At the r2SCAN+rVV10 level, the GaS(0001)/La2O2S(0001) interface shows a separation work of 0.301 J m-2, a shortest film–substrate distance of 3.15 Å and an interface dipole of -0.0174 eV.
At the PBEsol level, Ga2PSb in Pmn2_1 shows a lowest zone-center optical phonon frequency (negative if imaginary) of 32.02 cm-1, a direction-averaged lattice contribution to the thermal conductivity at 300 K of 18.09 W/(m·K) and a lattice thermal conductivity (κ_xx + κ_yy + κ_zz)/3 at 300 K with one isotope per element of 18.55 W/(m·K).
At the r2SCAN level, YCuMgSe3 in Cmcm shows a V_zz(Y) of 2.92 ×10²¹ V/m², a η_Q(Y) of 0.05, a V_zz(Cu) of 1.39 ×10²¹ V/m², a η_Q(Cu) of 0.30, a magnitude of the Cu quadrupole coupling constant of 7.39 MHz and a highest-frequency Cu NQR line of 3.75 MHz.
At the r2SCAN level, ScAuGe in P-6m2 shows an intraband plasma frequency of 1.46 eV, a v_F,rms of 3.67 ×10⁵ m/s, a figure of merit ρ_0λ of 116 ×10⁻¹⁶ Ω m², a minimum unscreened plasma frequency of 1.10 eV, a maximum plasma frequency of 1.62 eV and a best-axis ρλ of 110 ×10⁻¹⁶ Ω m².
At the r2SCAN level, Sc3PtSn3 in C2/m shows an unscreened Drude plasma energy of 2.33 eV, a minimum Drude plasma frequency over polarization directions of 1.82 eV, a ħω of the lowest plasmon of 14.32 eV, an opaque-surface solar absorptance α_sol of 48 %, a visible transmittance T_vis at a film thickness of 10 nm of 26 % and a spectral width of the hyperbolic regime of 0.00 eV.
At the r2SCAN level, spinel magnesium thioindate shows a B_0 of 72 GPa.
As measured, Re2Al (I4/mmm) has a = 2.98, c = 9.58 Å (powder). At the r2SCAN+rVV10 level, Re2Al in I4/mmm shows an a-axis lattice constant of 2.978 Å and a c-axis length of 9.541 Å.
At the r2SCAN level, Ag2Al2S2TeSe in P1 (P1 order with 50% unlike pairs) shows a mean atomic volume of 24.0 Å³/atom.
According to r2SCAN+rVV10, Bi2Sb2S3 in R-3m (remark: may be too low, without LO-TO splitting) has a largest phonon frequency in the Brillouin zone of 251 cm-1.
At the r2SCAN level, Mn5B6 in Cmmm shows a site magnetic moment (max.) of 2.43 Bohr magnetons, a μ_0M_s of 1.46 T, a magnitude of the spin polarization at the Fermi level of 23 % and an energetic preference for ferromagnetism over the lowest-lying alternative ordering of 8 meV per magnetic atom.
At the r2SCAN+rVV10 level, RbBaPS4 in Pnma shows a hull distance of 0.0 meV/atom, a cohesive energy E_c of 4.13 eV atom⁻¹ and a density of 3.29 g/cc.
According to r2SCAN + SOC, MnInTaO6 in P42nm has a magnetic anisotropy constant K of -0.12 MJ/m³ and a magneto-crystalline anisotropy energy E_MCA of -0.076 meV per magnetic atom.